Task: estimate the r²SCAN+D3(BJ) result for monoclinic C5FeO5 (C2/c, #15) (under 4 GPa pressure).
Answer: a-axis length 10.88 angstrom, b-axis length 6.265 angstrom, lattice parameter c 8.521 angstrom, theoretical density 2.371 g/cm³, nearest-neighbor distance averaged over all atoms 1.198 angstrom and shortest bond length from O to its first coordination sphere 1.138 angstrom
Experimentally, C5FeO5 (C2/c) has a = 11.71, b = 6.8, c = 9.28 Å (X-ray diffraction, on the paper's own axes).

Task: estimate the r2SCAN result for tetragonal Zr2PdGa2 (P4/mbm, #127).
Answer: ΔH_f -0.77 eV per atom

Q: What does r2SCAN give for cubic Ni3CrTe4 (P-43m, #215)?
A: The elastic modulus c11 is 66.7 GPa, the elastic modulus c12 is 32.2 GPa and the elastic modulus c44 is 23.6 GPa.

Task: estimate the r²SCAN+rVV10 with independent particles and HSE06's gap, at 589 nm result for hexagonal InGaS3 (P61, #169).
Answer: double refraction at 589 nm (if that is longer than the direct-gap wavelength) 0.029 and real part of the refractive index at 589 nm (provided the direct gap exceeds the photon energy) 2.50

Q: What does r²SCAN+rVV10 give for trigonal TaNbCTe2 (P3m1, #156)?
A: The shortest Ta–C bond length is 2.24 angstrom, the shortest Nb–C bond length is 2.28 angstrom, the shortest Nb–Te bond length is 2.82 angstrom and the shortest Ta–Te bond length is 2.82 angstrom.

Task: estimate the r2SCAN result for tetragonal La2Ni4RhGe3 (P-4m2, #115).
Answer: electric field gradient V_zz at La -1.56 ×10²¹ V/m², La quadrupolar asymmetry parameter η_Q 0.79, La NQCC (absolute value) 7.78 MHz, highest-frequency La NQR line 1.56 MHz, electric field gradient V_zz at Rh 1.31 ×10²¹ V/m² and Rh quadrupolar asymmetry parameter η_Q 0.00

Q: What does r²SCAN+U give for tetragonal BaFeF6 (I4/mmm, #139)?
A: The electron effective mass m* is 1.70 mₑ.

Task: estimate the r²SCAN+rVV10 result for a neutral Ru interstitial in SrCoRuGe2 (I-4m2) (25-atom cell, from the pure elements).
Answer: E_f 2.29 eV

Task: estimate the r2SCAN result for orthorhombic Co3Ga2Ge2 (Immm, #71).
Answer: bulk modulus B 153 GPa

Q: What does optB86b-vdW give for CsSi2 (P-3m1)?
A: The volume per atom is 28.4 Å^3/atom.

Q: What does HSE06 give for monoclinic KGdGeSe4 (P21, #4)?
A: The theoretical minimum direct energy gap is 2.59 eV.

Q: What does B3LYP give for Li5Al3B2Te10 (P1)?
A: The theoretical minimum direct energy gap is 2.69 eV, the theoretical band-gap energy (incl. SOC) is 2.62 eV, the theoretical density is 3.71 g/cm³ and the decomposition energy ΔE_d (compound minus competing phases) is 116 meV/atom.